First-principles data

formula & space group & case & measured & method & result \\
\hline
Ge2SiAs3 & C2/m & at 300 K & - & r²SCAN+rVV10 & 50% thermal conductivity accumulation frequency at 100 nm grain size 70 cm⁻¹; 90% thermal conductivity accumulation frequency at 100 nm grain size 124 cm⁻¹ \\
P-6m2 MoC(10-10) on Fm-3m Al(100), fit 2 & - & - & - & r²SCAN+rVV10 & work per unit area to separate the interface into two free surfaces 4.39 J/m^2; shortest nearest-neighbor distance across the interface 2.07 Å; contact potential difference V$_{CPD}$ 1.17 eV \\
NdS$_2$ (neodymium sulfide) & P4/nmm & - & - & DFT (r2SCAN) & density of states at the Fermi level 0.15 per eV per atom \\
In$_2$ZrI$_4$Cl$_2$ & C2/m & - & - & r²SCAN+rVV10 & number of 3p electrons per chlorine atom in filled states 5.4; band center ε_3p − E$_{VBM}$ of occupied Cl states -2.79 eV \\
Ti2MoNi & P4/mmm & - & - & DFT (r2SCAN) & interband contribution to ε$_2$ at 3 eV 19; interband contribution to ε$_2$ at 5 eV 13 \\
PtAg$_3$Cu$_4$ intermetallic & Pmm2 & (100)-plane biaxial strain: +0.5% & - & DFT (PBEsol) & V/N 13.9 Å³ per atom \\
Ni$_2$PtZn intermetallic & I4/mmm & - & - & DFT (r2SCAN) & D(E$_F$) with spin-orbit interaction 0.81 per eV per atom; cohesion energy calculated with SO coupling 4.15 eV per atom \\
4H-Ag & P63/mmc & -3% uniaxial strain along [0001] & unstrained Ag (P63/mmc): volume 18.04 Å³/atom (diffraction) & SCC-DFTB (tight binding) & V/N 19.2 Å³ per atom \\
Lu4SiAsSe2 & P2/m & spin-orbit: if heavy & - & the Boltzmann equation for a metal (on r²SCAN's electron-phonon coupling, with PBEsol's spin-orbit correction) & phonon-limited electrical resistivity at 300 K (r2SCAN, including any spin-orbit correction) 17.28 μΩ cm; phonon-limited resistivity at 300 K along the most conductive direction (r2SCAN, with any spin-orbit correction) 16.78 μΩ cm; ρ$_{max}$/ρ$_{min}$ over directions (r2SCAN, SOC-corrected where applicable) 1.08; electronic mean free path ℓ at T = 300 K from r²SCAN, with any spin–orbit coupling correction included 14.7 nm; τ$_{Drude}$(300 K) 17.6 fs; r2SCAN resistivity of a square wire of width 8 nm at 300 K, including any spin-orbit correction 49.0 μΩ cm \\
TaNbC$_2$ (tantalum niobium carbide) & P4/mmm & - & - & DFT (r2SCAN) & energy of the highest-frequency phonon mode 83 meV \\
ZrPt$_7$Ge$_2$ (zirconium platinum germanide) & I4/mmm & - & - & DFT (r2SCAN) & number of 4p electrons per germanium atom in filled states 2.8; DOS-weighted average of E − E$_F$ over occupied Ge 4p states -5.19 eV \\
Rh$_3$Co$_4$Ag intermetallic & Pmm2 & - & - & DFT (r2SCAN) & V/N 13.0 Å³ per atom \\
Zr$_2$RuPdBi$_2$ intermetallic & I$\bar{4}$2d & - & - & DFT (r2SCAN) & ab-plane hole mass 0.59 mₑ; c-axis hole mass m$_h$,c 0.58 mₑ \\
InPS$_4$ & I$\bar{4}$ & - & - & DFT (r2SCAN) & highest thickness-shear piezoelectric coupling K² 2.1 %; maximum effective transverse piezoelectric coefficient e$_{31}$,f 0.31 C/m2; (e$_{31}$,f²/ε)_max 1.0 GPa \\
Ag$_2$InF$_6$ (silver indium fluoride) & P4$_2$/mnm & - & - & DFT (r2SCAN) & resistivity × MFP, worst axis 671 ×10⁻¹⁶ Ω m²; transport spin polarisation -100 % \\
Fr$_2$RbYF$_6$ (francium rubidium yttrium fluoride) & Fm$\bar{3}$m & - & - & DFT (r2SCAN) & calculated E$_g$ 6.89 eV \\
Ti4AlBi2 & I4/mcm, #140 & (100) surface, terminated by a half-occupied layer of Bi, with Ti, a half-occupied layer of Bi and Ti beneath & - & DFT (r2SCAN) & mean in-plane tensile surface stress 0.5 N/m \\
PaU3S4 & R-3m & - & - & DFT (r2SCAN) & calculated E$_g$ 0.00 eV \\
MgNiGe$_3$As$_4$ & P1 & - & - & r²SCAN+rVV10 & calculated E$_g$ 0.00 eV \\
YbGa$_5$ intermetallic & I4/mmm & - & - & DFT (r2SCAN) & plasma frequency 4.53 eV; r.m.s. Fermi speed 6.97 ×10⁵ m/s; ρ$_{0λ}$ product 18.1 ×10⁻¹⁶ Ω m²; lowest free-carrier plasma energy 2.51 eV; maximum Drude plasma frequency 5.25 eV; electrical resistivity times electron mean free path (ρ·λ) for transport along the best axis 14.0 ×10⁻¹⁶ Ω m² \\
BaAgAl$_3$ intermetallic & I4mm & - & - & HISS & mean density of states in a window of roughly ±0.4 eV centred on E$_F$ 0.367 states/eV per atom \\
NiAs-type TiSe(20$\bar{2}$1) surface & P6$_3$/mmc & - & - & r²SCAN+D4 & specific surface energy 0.99 J/m^2 \\
NiHCl$_4$ & P$\bar{1}$ & - & - & r²SCAN+U+rVV10 & effective electron mass at 14° to the ab-plane normal 4.7 mₑ; electron effective mass at 8° from the b axis 23 mₑ \\
HfMn3Pt12 & P4/mmm & - & - & DFT (r2SCAN) & asymmetry parameter η of the Hf EFG tensor 0.00 \\
Zr$_4$InN$_2$S & P$\bar{6}$m2 & - & - & DFT (PBEsol) & lowest optical phonon frequency at Γ (imaginary shown as negative) 76.09 cm⁻¹; phonon contribution to the basal-plane electrical resistivity at 300 K 22.25 μΩ cm; c-axis electron-phonon resistivity at 300 K 67.42 μΩ cm; electron-phonon mass enhancement parameter λ 0.390; mean free path of electrons at 300 K 6.486 nm \\
Co$_2$In$_3$ intermetallic & P$\bar{3}$m1 & (10$\bar{1}$0)-oriented surface, 11.3 Å thick layer & - & DFT (PBEsol) & net spin moment 0.16 Bohr magnetons per atom \\
LiYF$_4$ (lithium yttrium fluoride) & I4$_1$/a & temperature: 100 & - & hybrid DFT (HSE06) & κ$_L$,c (100 K, BTE, HSE06) 32.22 W/mK \\
CsNaTcI$_6$ (cesium sodium technetium iodide) & P312 & - & - & hybrid DFT (HSE06) & calculated smallest direct band-gap energy E$_g$,dir 2.21 eV \\
Mo$_2$Te$_3$Se & P3m1 & - & - & r²SCAN+rVV10 & shear modulus μ 31 GPa; Young's modulus 75 GPa \\
AcTiO3 & Pnma & - & - & hybrid DFT (HSE06) & calculated smallest direct band-gap energy E$_g$,dir 0.92 eV \\
P21/c Co2Al9(101) on P6/mmm YSi2(10-11) & - & - & - & r²SCAN+rVV10 & shortest nearest-neighbor distance across the interface 2.14 Å; contact potential difference V$_{CPD}$ 0.0515 eV \\
Mn$_3$GeC & Pm$\bar{3}$m & - & - & DFT (r2SCAN) & single-crystal elastic constant C11 211 GPa; single-crystal elastic constant C12 43.3 GPa; single-crystal elastic constant C44 50.1 GPa \\